Crystal  Symmetry  Method  Result  measured
MnPd3Pt2  Cmmm, orthorhombic  DFT-r2SCAN  d ln M/d ln V 0.29; incompressibility K 196 GPa  -
post-perovskite calcium iridate  -  DFT-r2SCAN  d ln M/d ln V 0.55; incompressibility K 177 GPa  bulk modulus = 180.2 GPa (powder, in situ x-ray diffraction under pressure)
Zr3V4Fe2  P-1, triclinic  DFT-r2SCAN  d ln M/d ln V 3.88; incompressibility K 121 GPa  -
LaMnSi2  Cmcm, orthorhombic  DFT-r2SCAN  d ln M/d ln V 0.78; incompressibility K 84.7 GPa  -
Sr3CuFe2O9  P-3m1, trigonal  r2SCAN+U  d ln M/d ln V 0.57; incompressibility K 153 GPa  -
Ti4V2In5  P2/m  DFT-r2SCAN  d ln M/d ln V 10.2; incompressibility K 93.8 GPa  -
La2Rh4Sb3Te  P-4m2, tetragonal  DFT-r2SCAN  d ln M/d ln V 2.52; incompressibility K 119 GPa  -
Hf3MnCo2  P4/mmm, tetragonal  DFT-r2SCAN  d ln M/d ln V 2.19; incompressibility K 157 GPa  -
BaCrF7  P21/c  r2SCAN+U  d ln M/d ln V 0.05; incompressibility K 34.5 GPa  -
BaSr6Bi3Fe3O16  I4mm, tetragonal  r2SCAN+U  d ln M/d ln V 0.16  -
La4Co3  R-3m, rhombohedral  DFT-r2SCAN  d ln M/d ln V 1.58; incompressibility K 43.6 GPa  -
YCo2Si  Cmcm  DFT-r2SCAN  d ln M/d ln V 2.66; incompressibility K 133 GPa  -
V2Te3  R-3c, rhombohedral  DFT-r2SCAN  d ln M/d ln V 0.56; incompressibility K 62.7 GPa  -
Co8Ni  I4/mmm, tetragonal  DFT-r2SCAN  d ln M/d ln V 0.49; incompressibility K 202 GPa  -
Y2MoCrSi2C  Cm, monoclinic  DFT-r2SCAN  d ln M/d ln V 6.08; incompressibility K 124 GPa  -
NiMnS3  R-3, rhombohedral  DFT-r2SCAN  d ln M/d ln V 1.23; incompressibility K 92.0 GPa  -
YMnFeB2  I-4m2  DFT-r2SCAN  d ln M/d ln V 0.78; incompressibility K 122 GPa  -
Ti8TaNb2  C2/m, monoclinic  DFT-r2SCAN  d ln M/d ln V 3.71  -
nickel gallium sulfide  C2, monoclinic  DFT-r2SCAN  d ln M/d ln V 0.17; incompressibility K 51.3 GPa  -
MnRuRhSi  F-43m, cubic  DFT-r2SCAN  d ln M/d ln V 0.42; incompressibility K 239 GPa  -
monoclinic ytterbium niobate  -  DFT-r2SCAN  d ln M/d ln V 0.01; incompressibility K 156 GPa  -
C15 ZrFe2  Fd-3m, cubic  DFT-r2SCAN  d ln M/d ln V 1.14; incompressibility K 134 GPa  bulk modulus = 148.2 GPa
Ta2CoSi2  C2/m, monoclinic  DFT-r2SCAN  d ln M/d ln V 3.99; incompressibility K 229 GPa  -
Mn2Ni9Al  P4/mmm, tetragonal  DFT-r2SCAN  d ln M/d ln V 0.82; incompressibility K 189 GPa  -